First-principles data

Compound  Symmetry  System  Method  Result  measured
MgCd2Hg2Te5 (magnesium cadmium mercury telluride)  #160  -  HSE  calculated minimum direct band gap 0.852 eV  -
ordered Hf0.5Zr0.5O2  #65  -  HSE06@PBE  calculated minimum direct band gap 5.644 eV  -
SbF3  #40  -  rev-vdW-DF2  calculated minimum direct band gap 4.784 eV  -
TiS2 (titanium sulfide)  #166  on the lattice of HfS2  HSE06+D3(BJ)  calculated minimum direct band gap 1.298 eV  -
Cd5HgSe6 (cadmium mercury selenide)  #157  -  SOGGA11-X  calculated minimum direct band gap 2.933 eV  -
MgO (magnesium oxide)  #156  +3.6% shear strain between [1-100] and [11-20]  GGA-PBEsol  calculated minimum direct band gap 3.431 eV  unstrained MgO (rocksalt, Fm-3m): band gap 7.5 eV (direct)
Sb6S4Te5  #8  2D sheet, 2 layers  mBEEF  calculated minimum direct band gap 0.680 eV  -
LiSc2BiO6 (lithium scandium bismuth oxide)  #146  -2.25% biaxial strain in the (0001) plane  r²SCAN+rVV10+SOC  calculated minimum direct band gap 2.907 eV  -
Zr3TiS8  R-3m  at 4 GPa  HSE06+D3(BJ)  calculated minimum direct band gap 0.732 eV  -
CuNbS3 (copper niobium sulfide)  #148  -  GW (G0W0 from HSE06)  calculated minimum direct band gap 0.735 eV; median energy of optical excitations 1.702 eV  -
paratellurite (TeO2)  -  +1% uniaxial strain along [001]  TM  calculated minimum direct band gap 3.122 eV  unstrained TeO2 (alpha-TeO2 (paratellurite), P41212): smallest direct gap 3.79 eV (powder, diffuse reflectance spectroscopy)
C4H6Se4  #14  on the lattice of C4H6S4  HSE06+D3(BJ)  calculated minimum direct band gap 1.194 eV  -
TeSe3O8  #40  -1% uniaxial strain along [010]  r²SCAN+D3(BJ)  calculated minimum direct band gap 3.865 eV  -
Sr2Bi2O7  Imma  +1% biaxial strain in the (010) plane, other dimensions held  LDA  calculated minimum direct band gap 0.599 eV  -
Ga2AlP2Sb  #119  -  HSE  calculated minimum direct band gap 1.316 eV  -
ScInAl2N4 (scandium indium aluminum nitride)  #12  -  HISS  calculated minimum direct band gap 3.923 eV; VRH shear modulus G 163.7 GPa; E_Hill 403.3 GPa; Poisson's ratio (Hill) 0.232; polycrystalline P-wave velocity 9.106 km s⁻¹; polycrystalline transverse sound velocity 5.378 km s⁻¹  -
KCuCl2 (potassium copper chloride)  #122  +0.75% biaxial strain in the (001) plane  DD-RSH-CAM  calculated minimum direct band gap 5.266 eV  -
LiNaBi2Te4 (lithium sodium bismuth telluride)  #10  -  DSH  calculated minimum direct band gap 1.693 eV  -
KAcTe2 (potassium actinium telluride)  #194  -  HSE  calculated minimum direct band gap 2.903 eV  -
NaCaIrH6 (sodium calcium iridium hydride)  #216  -  HSE  calculated minimum direct band gap 4.824 eV  -
Zn2Al2S2Se3  #164  -  r²SCANh  calculated minimum direct band gap 1.793 eV  -
cristobalite-type GeO2  #92  +1.2% shear strain between [100] and [001]  r²SCAN+rVV10  calculated minimum direct band gap 4.163 eV  unstrained GeO2 (rutile, P42/mnm): band gap 4.68 eV (10 K, optical absorption)
PbCd2ZnSe4 (lead cadmium zinc selenide)  #1  -  TM  calculated minimum direct band gap 1.525 eV  -
ordered Sc0.75In0.25N  #139  -  AK13  calculated minimum direct band gap 1.398 eV  -
C6Al2Cl10N2S4  #2  at 1 GPa  rVV10  calculated minimum direct band gap 0.769 eV  -
CaBiO2I  #107  -  HISS+SOC  calculated minimum direct band gap 2.812 eV  -
(110)-oriented Al2GeTe surface  #122  19.0 Å film  HSE  calculated minimum direct band gap 1.439 eV  -
CsKSeF6  #149  -  DD-RSH-CAM  calculated minimum direct band gap 8.981 eV; median energy of optical excitations 15.39 eV  -
Sn3Br2I4  #164  at 6 GPa  GW (G0W0 from r²SCAN)  calculated minimum direct band gap 1.967 eV  -
Sr2Ca2Sb2Se  #139  -  LDA  calculated minimum direct band gap 0.893 eV  -
AgAlSiSe4  I-4  -2% uniaxial strain along [001]  MS-B86bl  calculated minimum direct band gap 2.476 eV  -
K2PdNiH6  P-3m1  (11-20) surface, 5.6 Å film  HSE  calculated minimum direct band gap 0.830 eV  -